crystal  space group  system  method  result  experimental value
BaGeAs2O8  C2/m  ε_biax = +1% in the (001) plane, all other strains zero  HSE06+BSE  binding energy of the lowest direct exciton 0.775 eV; energy of the lowest bright exciton 4.390 eV; refractive index at 589 nm with excitons 1.848  -
ZrAg2F7  C2/c  -  r2SCAN  effective density of valence states at 300 K 2.3e+20 per cm³; distance to the next valence band of its spin 0.00 eV; distance to the valence top of the other spin 0.14 eV  -
Cu2Mg2CaGe2  R-3m  -  r2SCAN  states at the Fermi level per eV per atom of its element (Ca 3d) 0.34; states at the Fermi level per eV per atom of its element (Cu 3d) 0.063; states at the Fermi level per eV per atom of its element (Ge 4s) 0.007; states at the Fermi level per eV per atom of its element (Ge 4p) 0.23  -
Nb2W2MoC5  P3m1  -  PET-OMat-S (machine-learned potential)  formation energy -0.2 eV per atom  -
NiZr4Ge  I422  antimony substitutional on germanium, 1 out of 4  PBEsol  density of states within about 0.4 eV of the Fermi level 1.105 states/eV per atom  -
M'-yttrium tantalate  P2/c  -  r2SCAN  shear modulus 76 GPa; Young's modulus 197 GPa  YTaO4 (P2/c): Young's modulus 182 GPa (film, nanoindentation)
C40H28O2P2  P-1  -  r2SCAN + SOC  valence spin splitting 0.00 meV; valence spin splitting coefficient α 0.00 eV Å; conduction spin splitting 0.00 meV; conduction spin splitting coefficient α 0.00 eV Å  -
Be17Ta2  R-3m  -  r2SCAN  nearest neighbours (Be–Be) 2.10 Å; nearest neighbours (Ta–Be) 2.58 Å  -
PtFeSrO6  P312  -  r2SCAN  electron density of states mass 8.7 m_e; effective density of conduction states at 300 K 6.4e+20 per cm³; distance to the next conduction band of its spin 0.84 eV; hole mass 5.7 m_e; hole density of states mass 10 m_e; effective density of valence states at 300 K 8.3e+20 per cm³  -
AlGaP (68.75% Al)/AlGaP (37.5% Al) heterojunction, strained to GaP (110)  -  -  HSE06 + SOC  electron barrier from the first layer into the second 0.187 eV; hole barrier from the first layer into the second -0.172 eV; calculated first layer's gap 2.19 eV; calculated second layer's gap 2.21 eV  -
CaNi2Cu3  Cmmm  -  r2SCAN  width of the hyperbolic range of photon energy 0.00 eV; chroma C* 1; lightness L* 82; redness a* -1; yellowness b* 1; least plasma energy over polarisations 3.55 eV  -
RuNb3Ta6  P21/m  -  r2SCAN  field gradient Vzz (Ru) -3.54 ×10²¹ V/m²; field gradient's asymmetry (Ru) 0.32; quadrupole coupling size (Ru) 39.4 MHz; highest NQR line (Ru) 11.6 MHz  -
In8Ba  I4/mmm  -  r2SCAN  elastic constant (C11) 58.5 GPa; elastic constant (C12) 18.4 GPa; elastic constant (C13) 28.2 GPa; elastic constant (C33) 44.3 GPa; elastic constant (C44) 12.3 GPa  -
Nb3TaC2N2  P3m1  -  r2SCAN  volume 11 Å³ per atom  -
Ru6NbTi5  Immm  neutral titanium antisite on the ruthenium site (next to 1 Nb and 7 Ti), 24-atom simulation cell, with respect to the elemental phases  r2SCAN  formation energy 1.5 eV  -
La2PbO5  Pbam  -  PBEsol  mean electron effective mass 0.29 electron masses  -
SrAl2O4  Ama2  -  r2SCAN  strongest infrared line 810 cm-1; strongest infrared line's intensity 648 km/mol; total infrared intensity 4141 km/mol; highest polar longitudinal frequency 949 cm-1  -
hafnium titanate (HfTiO4)  P2/c  electrons  HSE06 + SOC  Seebeck coefficient at 600 K (doping 1e+18 per cm³) -793 μV/K; Seebeck coefficient at 600 K (doping 1e+19 per cm³) -594 μV/K; Seebeck coefficient at 600 K (doping 1e+20 per cm³) -397 μV/K; Seebeck coefficient at 600 K (doping 1e+21 per cm³) -205 μV/K  -
Bi2Sb2SeTe5  Cm  -  PET-MAD-S 1.6+D3(BJ) (machine-learned potential)  formation energy -0.2 eV per atom  -
Ga3ZnCo3  Pnma  -  r2SCAN  volume 13 Å³ per atom  -
Mg4CsPAs2  P4/mmm  -  vdW-DF-cx  bulk modulus 31 GPa  -
zirconia (ZrO2)  P4/n  -  HSE06  calculated least direct gap 5.22 eV; calculated band gap with spin-orbit coupling 5.02 eV  ZrO2 (monoclinic, P21/c): smallest direct gap 5.3 eV (electron energy loss spectroscopy); ZrO2 (phase not stated): band gap 5.8 eV (indirect)
Au2Pd5Zr  Pbam  -  r2SCAN  interband ε2 (3 eV) 17; interband ε2 (5 eV) 6.1  -
Ga4Co4La3  I-43m  -  r2SCAN  field gradient Vzz (La) -21.5 ×10²¹ V/m²; field gradient's asymmetry (La) 0.07; quadrupole coupling size (La) 107 MHz; highest NQR line (La) 23.0 MHz; field gradient Vzz (Co) -2.12 ×10²¹ V/m²; field gradient's asymmetry (Co) 0.46  -
cubic Laves phase Co2Nb  -  -  revTPSS  volume 12 Å³ per atom  volume 12.95 Å³/atom (diffraction)
ZnCu2Sc8  C2/m  -  r2SCAN  magnetisation 0.070 T; spin polarisation at Fermi level 15 %  -
Pt2VSe6  P-3m1  -  PBEsol+DMFT  largest lasting moment of a d shell in the paramagnet 1.460 μB; largest instantaneous moment of a d shell 2.192 μB; mass enhancement of the quasiparticles 2.193  -
HfTa2Si2C5  P3m1  -  rVV10  density of states within about 0.2 eV of the Fermi level 0.322 states/eV per atom  -
Al2MnCr2Mo  P4mm  -  r2SCAN  net magnetic moment 0.2 μB per atom  -
ZrCrF6  I4/mmm  -  r2SCAN+U shifted to the HSE06 gap  onset of direct absorption at 1 per μm 3.94 eV; calculated onset above band gap 0.20 eV; onset of direct absorption at 10 per μm 5.83 eV; direct absorption at 589 nm 0.00 per μm; efficiency of an ideal solar cell 0.5 μm thick by direct absorption 0.1 %  -
ZnNi3Nb2  Fmmm  -  r2SCAN  calculated band gap 0.0 eV  -
OsOCl2  Immm  -  r2SCAN+rVV10  electron mass within layers 0.22 m_e; electron density of states mass 4.0 m_e; effective density of conduction states at 300 K 2e+20 per cm³; distance to the next conduction band of its spin 0.00 eV; hole mass 0.37 m_e; hole mass within layers 0.25 m_e  -